{"compound": "L21 TiCu2In", "method": "DFT-PBEsol", "average volume per atom [Å³/atom]": 15, "lab value": "volume 15.05 Å³/atom (diffraction)"}
{"compound": "tetragonal Mg2Zr", "space_group": "I4/mmm", "method": "DFT-r2SCAN", "average volume per atom [Å³/atom]": 22}
{"compound": "rhombohedral Al2NP", "space_group": "R3m", "method": "LC-ωPBE", "average volume per atom [Å³/atom]": 15}
{"compound": "MnRu3Si4", "space_group": "R3", "method": "DFT-r2SCAN", "average volume per atom [Å³/atom]": 13}
{"compound": "triclinic MgCl6", "space_group": "P-1", "method": "DFT-r2SCAN", "average volume per atom [Å³/atom]": 26}
{"compound": "hexagonal Hf2TlN", "space_group": "P63/mmc", "method": "DFT-r2SCAN", "average volume per atom [Å³/atom]": 17}
{"compound": "PbAlO3", "space_group": "Pm-3m", "method": "DFT-HSE06", "average volume per atom [Å³/atom]": 10}
{"compound": "orthorhombic Pd2Au3", "space_group": "Cmcm", "method": "DFT-r2SCAN", "average volume per atom [Å³/atom]": 16}
{"compound": "triclinic P4O7Se", "space_group": "P-1", "method": "r2SCAN+rVV10", "average volume per atom [Å³/atom]": 16}
{"compound": "trigonal Pb3Sn3S4Se2", "space_group": "P3m1", "system": "uniaxially strained by +1% along [0001]", "method": "DFT-PBEsol", "average volume per atom [Å³/atom]": 26}
{"compound": "orthorhombic dialuminum triselenide", "space_group": "Pna21", "system": "uniaxially strained by -0.8% along [100]", "method": "DFT-PBEsol", "average volume per atom [Å³/atom]": 21, "lab value": "unstrained Al2Se3 (Cc): volume 24.63 Å³/atom (diffraction)"}
{"compound": "orthorhombic HfNbTa2Ge2", "space_group": "Cmcm", "method": "PET-MAD-S 1.6 (machine-learned potential)", "average volume per atom [Å³/atom]": 18}